Calculated properties

Zr$_{6}$C$_{3}$O$_{2}$ (C2/m, No. 12)
functional: DFT (r2SCAN)
mean atomic volume: 13.8 Å^3/atom

indium β-alumina (InAl$_{11}$O$_{17}$)
functional: Boltzmann equation in r2SCAN
off-diagonal fraction κ$_{OD}$/κ$_{L}$ at 300 K (BTE, r2SCAN): 14.43 %
r2SCAN BTE mode-averaged phonon linewidth normalized by frequency at 300 K: 1.81 %

simple cubic Sn
functional: DFT (r2SCAN)
real dielectric function ε$_{1}$(633 nm): -38
imaginary part of the dielectric function at 633 nm: 8.1

Ba2Y(CO3)2F3 (Pbcn)
functional: r2SCAN shifted to the HSE06 gap
E$_{onset}$ (direct absorption, α = 1/μm): 7.74 eV
calculated energy difference ΔE (absorption onset minus band gap): 0.37 eV
E$_{onset}$ (direct absorption, α = 10/μm): 8.18 eV
absorption coefficient at 589 nm from direct transitions: 0.00 per μm
ideal solar cell efficiency for a 0.5 μm thick absorber with direct absorption only: 0.0 %

IrSbSe$_{4}$ (C2/m, No. 12)
functional: r2SCAN + SOC
remark: The undoped crystal's own electrons and holes change the coefficient by 10 μV/K or more up to 10¹⁸ per cm³ at 600 K and up to 10¹⁹ at 900 K, and the second set's often at heavier doping and lower temperature too. Those values hang on the gap, and on giving electrons and holes the same relaxation time. r2SCAN usually makes a gap too narrow. HSE06 gives these bands a gap of 0.95 eV
intrinsic electrical conductivity in the most conductive direction divided by the relaxation time at 300 K: 2.8e-05 ×10¹⁸ per Ω m s
intrinsic electrical conductivity in the most conductive direction divided by the relaxation time at 600 K: 0.037 ×10¹⁸ per Ω m s
intrinsic electrical conductivity in the most conductive direction divided by the relaxation time at 900 K: 0.46 ×10¹⁸ per Ω m s
undoped σ/τ along the second-best conducting axis at 300 K: 1.1e-05 ×10¹⁸ per Ω m s
undoped σ/τ along the second-best conducting axis at 600 K: 0.017 ×10¹⁸ per Ω m s
undoped σ/τ along the second-best conducting axis at 900 K: 0.32 ×10¹⁸ per Ω m s

K$_{2}$Mo$_{2}$O$_{7}$ (P$\bar{1}$, No. 2)
functional: DFT-PBEsol
mean atomic volume: 15.8 Å^3/atom
expt.: volume 15.79 Å³/atom (diffraction)

Pd$_{8}$GaSn$_{2}$ (Immm, No. 71)
functional: DFT (r2SCAN)
real dielectric function ε$_{1}$(633 nm): -8.1
imaginary part of the dielectric function at 633 nm: 19

TiW$_{2}$Mn (F$\bar{4}$3m, No. 216)
functional: DFT (r2SCAN)
mean atomic volume: 14.9 Å^3/atom